First-principles data

Formula & Symmetry & System & measured & Theory & Remark & Theoretical band gap E$_g$ [eV] \\
\hline
Ga$_4$Se$_3$S & R3m, No. 160 & - & - & HSE06 hybrid DFT & - & 1.83 \\
NbPtAu & Imm2, No. 44 & - & - & DFT (PBEsol) & - & 0.00 \\
paraguanajuatite (Bi$_2$Se$_3$) & - & nanosheet, 2 layers & Bi2Se3 (tetradymite-type, 2 quintuple layers, R-3m): optical gap = 0.8 eV (few layers, film, 2 layers, optical absorption) & HSE06@PBE & - & 0.84 \\
Sr$_3$O(O$_2$)$_2$ & I4/mmm, No. 139 & - & - & r2SCAN meta-GGA & - & 2.66 \\
Rb$_7$CaLu$_6$F$_{27}$ & Imm2, No. 44 & - & - & HSE06 hybrid DFT & - & 6.01 \\
Ba$_2$HfZrO$_6$ & Fm$\bar{3}$m, No. 225 & - & - & HSE06 hybrid DFT & - & 4.93 \\
RbMg$_2$Bi$_2$ & I4/mmm, No. 139 & - & - & r2SCAN+rVV10 & - & 0.00 \\
AgCuGe$_2$ & P$\bar{3}$m1, No. 164 & - & - & DFT (PBE) & - & 0.00 \\
LiRuP$_3$ & P6$_3$/mmc, No. 194 & - & - & HSE06 hybrid DFT & - & 0.60 \\
AlB$_2$N$_2$P & I$\bar{4}$m2, No. 119 & +2.4% biaxial strain in the (001) plane & - & DFT-LDA & - & 0.97 \\
InBN$_2$ & P$\bar{4}$m2, No. 115 & -1% biaxial strain in the (001) plane & - & PBE+D3 & - & 0.71 \\
SiGe & P-6m2 & -3.6% biaxial strain in the (10-10) plane & Si0.5Ge0.5 (alloy, amorphous): optical gap = 1.45 eV (film, hydrogenated a-Si,Ge:H, about 50 at.% Ge, glow discharge, Tauc plot) & HSE06 hybrid DFT & doubtful: the step to a band edge, which was taken from another method's bands, may not hold here & 0.36 \\
zinc blende GaAs & F$\bar{4}$3m, No. 216 & at 1 GPa & GaAs (zincblende, F-43m) at ambient pressure: band gap = 1.43 eV & GW (G0W0@PBE) & - & 1.11 \\
BaCu2Se2 & I4/mmm & - & BaCu2Se2 (Pnma): optical gap = 1.8 eV (roughly, at room temperature, by optical transmission and diffuse reflectance, on a polycrystal) & DFT (PBE) & - & 0.44 \\
BrCl & P3$_1$21, No. 152 & start: r²SCAN & - & GW (G0W0@r2SCAN) & - & 3.15 \\
Li2Pb2Te3 & P-3m1 & - & - & r2SCAN meta-GGA & - & 1.59 \\
Bi$_4$(Te$_2$O$_{10}$)(IO$_3$)$_2$Cl$_2$ & Cc, No. 9 & - & - & HSE06 hybrid DFT & - & 4.34 \\
LiTh$_2$Ru$_3$ & R$\bar{3}$m, No. 166 & - & - & r2SCAN meta-GGA & - & 0.00 \\
CdHfSi$_2$O$_7$ & C2, No. 5 & - & - & PBE0 & - & 6.11 \\
tetragonal rutile SnO$_2$ & - & -4.5% biaxial strain in the (001) plane & unstrained SnO2 (P42/mnm): band gap = 3.6 eV (300 K, optical) & DFT-LDA & - & 1.27 \\
hexagonal K$_3$Sb & - & - & band gap = 1.1 eV (hexagonal, Na3As type, n-type) & DFT-LDA & - & 0.26 \\
LiF & Fm$\bar{3}$m, No. 225 & +3% uniaxial strain along [001] & unstrained LiF (Fm-3m): band gap = 13.7 eV (single crystal, optical absorption) & DFT (PBEsol) & - & 8.89 \\
w-BN & - & - & BN (hexagonal, P63/mmc): band gap = 6.4 eV (approximate) & revPBE+D3(BJ) & - & 5.29 \\
CuAg$_2$TeS$_3$I & Cm, No. 8 & - & - & HSE06 hybrid DFT & - & 1.76 \\